DFT results

ScTe (P6_3/mmc, No. 194)
functional: DFT (r2SCAN)
relative volume increase due to zero-point motion: 0.48 % of volume
volume V at T = 300 K: 25.74 Å³ per atom
density ρ at T = 300 K: 5.57 g/cc
bulk modulus without zero-point or thermal effects: 67 GPa
inverse compressibility at 0 K: 66 GPa
inverse compressibility at 300 K: 64 GPa
experiment: volume 24.71 Å³/atom (293 K, diffraction); ScTe (hexagonal, P63/mmc): density 5.65 g/cm³ (298 K)

Ta3SiC (Cmcm, No. 63)
functional: DFT (r2SCAN)
relative volume increase due to zero-point motion: 0.38 % of volume
volume V at T = 300 K: 14.26 Å³ per atom
density ρ at T = 300 K: 13.57 g/cc
bulk modulus without zero-point or thermal effects: 252 GPa
inverse compressibility at 0 K: 249 GPa
inverse compressibility at 300 K: 246 GPa